copper gallium diselenide (P3m1, No. 156), 300 K by r2SCAN meta-GGA (remark: metallic, and in good metals electrons carry most of the heat; the lattice part leaves out scattering by electrons, so may be too high) => lattice contribution to the thermal conductivity 4.9 W/(m·K), isotope-pure lattice thermal conductivity (LTC) 4.9 W/(m·K), lattice contribution to the thermal conductivity with 100 nm grains 2.8 W/(m·K), lattice thermal diffusivity (D$_{lat}$) 2.7 mm²/s, C$_{V}$/V 1.78 MJ/(m³ K), specific-heat-weighted anharmonic phonon linewidth in percent of frequency 3.5
wolframite-type scandium niobate (P2/c, No. 13), 300 K by r2SCAN meta-GGA => lattice thermal conductivity κ$_{L}$ in the a direction 8.8 W/(m·K), κ$_{lat}$ (b axis) 5.7 W/(m·K), lattice thermal conductivity along the c axis 10 W/(m·K)
DyBi$_{2}$O$_{4}$Cl (P4/mmm, No. 123), 600 K by r2SCAN meta-GGA => lattice thermal conductivity κ$_{L}$ in the a direction 4.5 W/(m·K), κ$_{lat}$ (b axis) 4.5 W/(m·K), lattice thermal conductivity along the c axis 0.68 W/(m·K)
GaN (P42/mnm), at 300 K by r2SCAN meta-GGA => lattice contribution to the thermal conductivity 150 W/(m·K), isotope-pure lattice thermal conductivity (LTC) 160 W/(m·K), lattice contribution to the thermal conductivity with 100 nm grains 36 W/(m·K), lattice thermal diffusivity (D$_{lat}$) 62 mm²/s, C$_{V}$/V 2.47 MJ/(m³ K), specific-heat-weighted anharmonic phonon linewidth in percent of frequency 0.55 [experiment: GaN (P63mc): thermal conductivity = 210 W/(m K) (300 K)]
Cs$_{2}$SnSe$_{3}$ (C2/m, No. 12), 300 K by r²SCAN+rVV10 => lattice contribution to the thermal conductivity 0.36 W/(m·K), isotope-pure lattice thermal conductivity (LTC) 0.36 W/(m·K), lattice contribution to the thermal conductivity with 100 nm grains 0.34 W/(m·K), lattice thermal diffusivity (D$_{lat}$) 0.35 mm²/s, C$_{V}$/V 1.02 MJ/(m³ K), specific-heat-weighted anharmonic phonon linewidth in percent of frequency 6.6
La$_{3}$BeVS$_{7}$ (P6$_{3}$, No. 173), 600 K by r2SCAN meta-GGA => lattice contribution to the thermal conductivity 0.97 W/(m·K), isotope-pure lattice thermal conductivity (LTC) 0.97 W/(m·K), lattice contribution to the thermal conductivity with 100 nm grains 0.84 W/(m·K), lattice thermal diffusivity (D$_{lat}$) 0.54 mm²/s, C$_{V}$/V 1.80 MJ/(m³ K), specific-heat-weighted anharmonic phonon linewidth in percent of frequency 4.2
Na3CrCl6 (P-31c), at 300 K by r²SCAN+U => lattice contribution to the thermal conductivity 0.92 W/(m·K), isotope-pure lattice thermal conductivity (LTC) 0.92 W/(m·K), lattice contribution to the thermal conductivity with 100 nm grains 0.77 W/(m·K), lattice thermal diffusivity (D$_{lat}$) 0.57 mm²/s, C$_{V}$/V 1.61 MJ/(m³ K), specific-heat-weighted anharmonic phonon linewidth in percent of frequency 5.5
sternbergite (AgFe2S3) (Cmce), at 300 K by r2SCAN meta-GGA => lattice contribution to the thermal conductivity 1.3 W/(m·K), isotope-pure lattice thermal conductivity (LTC) 1.3 W/(m·K), lattice contribution to the thermal conductivity with 100 nm grains 0.87 W/(m·K), lattice thermal diffusivity (D$_{lat}$) 0.70 mm²/s, C$_{V}$/V 1.82 MJ/(m³ K), specific-heat-weighted anharmonic phonon linewidth in percent of frequency 4.0
Na$_{5}$Pr$_{4}$Ge$_{4}$O$_{16}$F (I$\bar{4}$, No. 82), 300 K by r2SCAN meta-GGA => lattice thermal conductivity κ$_{L}$ in the a direction 1.1 W/(m·K), κ$_{lat}$ (b axis) 1.1 W/(m·K), lattice thermal conductivity along the c axis 1.5 W/(m·K)
alpha-cadmium diphosphide, 300 K by r2SCAN meta-GGA => lattice thermal conductivity κ$_{L}$ in the a direction 9.0 W/(m·K), κ$_{lat}$ (b axis) 8.8 W/(m·K), lattice thermal conductivity along the c axis 10 W/(m·K) [experiment: CdP2 (P43212): thermal conductivity = 15 W/(m K) (single crystal, 300 K)]
BiIn$_{2}$Te$_{4}$ (P4/nnc, No. 126), 300 K by r²SCAN+rVV10 => lattice thermal conductivity κ$_{L}$ in the a direction 1.1 W/(m·K), κ$_{lat}$ (b axis) 1.1 W/(m·K), lattice thermal conductivity along the c axis 2.0 W/(m·K)
Rb2MnP2S6 (P21/c), at 300 K by r²SCAN+rVV10 => lattice contribution to the thermal conductivity 0.61 W/(m·K), isotope-pure lattice thermal conductivity (LTC) 0.62 W/(m·K), lattice contribution to the thermal conductivity with 100 nm grains 0.55 W/(m·K), lattice thermal diffusivity (D$_{lat}$) 0.43 mm²/s, C$_{V}$/V 1.44 MJ/(m³ K), specific-heat-weighted anharmonic phonon linewidth in percent of frequency 6.0
La3BeInS7 (P63), at 300 K by r2SCAN meta-GGA => lattice thermal conductivity κ$_{L}$ in the a direction 1.5 W/(m·K), κ$_{lat}$ (b axis) 1.5 W/(m·K), lattice thermal conductivity along the c axis 2.5 W/(m·K)
Ba$_{3}$Rh$_{2}$MoO$_{9}$ (P6$_{3}$/mmc, No. 194), 600 K by r2SCAN meta-GGA => lattice thermal conductivity κ$_{L}$ in the a direction 2.3 W/(m·K), κ$_{lat}$ (b axis) 2.3 W/(m·K), lattice thermal conductivity along the c axis 2.6 W/(m·K)
Ba$_{7}$Ti$_{2}$Ta$_{4}$O$_{21}$ (R$\bar{3}$m, No. 166), 300 K by r2SCAN meta-GGA => lattice contribution to the thermal conductivity 3.4 W/(m·K), isotope-pure lattice thermal conductivity (LTC) 3.4 W/(m·K), lattice contribution to the thermal conductivity with 100 nm grains 2.6 W/(m·K), lattice thermal diffusivity (D$_{lat}$) 1.4 mm²/s, C$_{V}$/V 2.38 MJ/(m³ K), specific-heat-weighted anharmonic phonon linewidth in percent of frequency 1.9
RhSb$_{3}$S$_{8}$ (R$\bar{3}$m, No. 166), 300 K by r²SCAN+rVV10 (remark: metallic, and in good metals electrons carry most of the heat; the lattice part leaves out scattering by electrons, so may be too high) => lattice contribution to the thermal conductivity 5.9 W/(m·K), isotope-pure lattice thermal conductivity (LTC) 5.9 W/(m·K), lattice contribution to the thermal conductivity with 100 nm grains 3.8 W/(m·K), lattice thermal diffusivity (D$_{lat}$) 3.4 mm²/s, C$_{V}$/V 1.73 MJ/(m³ K), specific-heat-weighted anharmonic phonon linewidth in percent of frequency 1.7
CdZn3S4 (P-43m), at 300 K by r2SCAN meta-GGA => lattice contribution to the thermal conductivity 15 W/(m·K), isotope-pure lattice thermal conductivity (LTC) 16 W/(m·K), lattice contribution to the thermal conductivity with 100 nm grains 5.6 W/(m·K), lattice thermal diffusivity (D$_{lat}$) 8.3 mm²/s, C$_{V}$/V 1.80 MJ/(m³ K), specific-heat-weighted anharmonic phonon linewidth in percent of frequency 1.5
Ba2Cd(BO3)2 (C2/m), at 300 K by r2SCAN meta-GGA => lattice contribution to the thermal conductivity 2.3 W/(m·K), isotope-pure lattice thermal conductivity (LTC) 2.4 W/(m·K), lattice contribution to the thermal conductivity with 100 nm grains 1.8 W/(m·K), lattice thermal diffusivity (D$_{lat}$) 1.1 mm²/s, C$_{V}$/V 2.16 MJ/(m³ K), specific-heat-weighted anharmonic phonon linewidth in percent of frequency 3.5
Ca2Sn3O8 (P63mc), at 600 K by r2SCAN meta-GGA => lattice contribution to the thermal conductivity 3.2 W/(m·K), isotope-pure lattice thermal conductivity (LTC) 3.2 W/(m·K), lattice contribution to the thermal conductivity with 100 nm grains 2.5 W/(m·K), lattice thermal diffusivity (D$_{lat}$) 1.2 mm²/s, C$_{V}$/V 2.72 MJ/(m³ K), specific-heat-weighted anharmonic phonon linewidth in percent of frequency 3.4
osmium trioxide difluoride (P2$_{1}$/c, No. 14), 300 K by r²SCAN+rVV10 => lattice thermal conductivity κ$_{L}$ in the a direction 0.78 W/(m·K), κ$_{lat}$ (b axis) 1.8 W/(m·K), lattice thermal conductivity along the c axis 0.85 W/(m·K)
Sr$_{3}$ScIrO$_{6}$ (R$\bar{3}$c, No. 167), 300 K by r2SCAN meta-GGA => lattice contribution to the thermal conductivity 6.3 W/(m·K), isotope-pure lattice thermal conductivity (LTC) 6.3 W/(m·K), lattice contribution to the thermal conductivity with 100 nm grains 4.6 W/(m·K), lattice thermal diffusivity (D$_{lat}$) 2.5 mm²/s, C$_{V}$/V 2.48 MJ/(m³ K), specific-heat-weighted anharmonic phonon linewidth in percent of frequency 1.5
KNaZnO2 (C2/c), at 300 K by r2SCAN meta-GGA => lattice thermal conductivity κ$_{L}$ in the a direction 1.9 W/(m·K), κ$_{lat}$ (b axis) 1.0 W/(m·K), lattice thermal conductivity along the c axis 2.2 W/(m·K)
Ag$_{2}$CuTaS$_{4}$ (Pmn2$_{1}$, No. 31), 300 K by r2SCAN meta-GGA => lattice thermal conductivity κ$_{L}$ in the a direction 0.63 W/(m·K), κ$_{lat}$ (b axis) 0.41 W/(m·K), lattice thermal conductivity along the c axis 0.62 W/(m·K)
Ca(VO)$_{2}$(PO$_{4}$)$_{2}$ (Fdd2, No. 43), 300 K by r²SCAN+U => lattice thermal conductivity κ$_{L}$ in the a direction 3.1 W/(m·K), κ$_{lat}$ (b axis) 3.1 W/(m·K), lattice thermal conductivity along the c axis 4.6 W/(m·K)